Within r2SCAN+rVV10 with HSE06 band edges, the Mg vacancy (VMg) in Mg3Se2S in Cc (4a (0.02, 0.42, 0.01)) (remark: further charges may be stable) is found to have a ZPL energy for electron capture by the -1 charge state of 1.47 eV, a Franck-Condon shift d_FC for capture of an electron by a center of charge -1 of 0.57 eV, a mean energy of the phonons coupled to electron capture by a center of charge -1 of 31 meV, a lower bound on the Huang–Rhys factor S for electron capture in charge state -1 of 18.3, a classical barrier for nonradiative electron capture in the -1 charge state of 0.35 eV and a peak emission energy E_em for electron capture at charge -1 (if radiative) of 0.90 eV.

the junction between In0.1875Al0.0625Ga0.75As0.4375P0.5625 and Ge (substrate: Ge(110)) was studied in HSE06+SOC (remark: this method failed a lab check: barrier for electrons), where its conduction band offset (Ge relative to In0.1875Al0.0625Ga0.75As0.4375P0.5625) equals -0.156 eV.

Within r2SCAN meta-GGA, Ti2BO in Cmcm is found to have a volumetric mass density of 5.09 g/cm³, an energy relative to competing phases of 32 meV/atom, a cohesive energy of the solid of 6.43 eV atom⁻¹ and a total density of states (TDOS) at E_F of 0.39 per eV per atom.

Within r2SCAN meta-GGA, Zn2Ta2O7 in C2/m is found to have an electron effective mass of 1.30 m_e.

Within r2SCAN meta-GGA, Ba2MgAl3Ge4 in P-4m2 is found to have an optical reflectivity R at 450 nm of 54 %, an optical reflectivity R at 550 nm of 50 %, an optical reflectivity R at 633 nm of 45 % and an optical reflectivity R at 650 nm of 45 %.

Within r2SCAN meta-GGA, Sr2Ag3Sn6 in P-62m is found to have an average volume of strontium atoms by Bader partitioning of 21.6 Å^3, an average volume of silver atoms by Bader partitioning of 25.8 Å^3 and an average volume of tin atoms by Bader partitioning of 30.0 Å^3.

Within r2SCAN+rVV10, amorphous (GeO2)0.356(SiO2)0.289(TiO2)0.244(Ta2O5)0.111 (remark: a learned potential made the glass) is found to have a specific mass of 4.20 g/cm³.

Within r2SCAN meta-GGA, wurtzite BeSe in P63mc is found to have a max. polar LO freq. of 573 cm-1.

LiRuNiGa in F-43m was studied in DFT-LDA, where its formation enthalpy equals -0.16 eV atom⁻¹.

EuPb3 in Pm-3m was studied in DFT (PBEsol), where its intrinsic resistivity at 300 K equals 20.0 μΩ-cm.

Within LAK, rock-salt zirconium monosulfide in Fm-3m is found to have a mean atomic volume of 18.4 A^3/atom. Experiment gives ZrS (P4/nmm) a volume of 19.88 Å³/atom (diffraction).

LaPd5Au2 in I4/mmm was studied in r2SCAN meta-GGA, where its bulk modulus B_0 equals 135 GPa.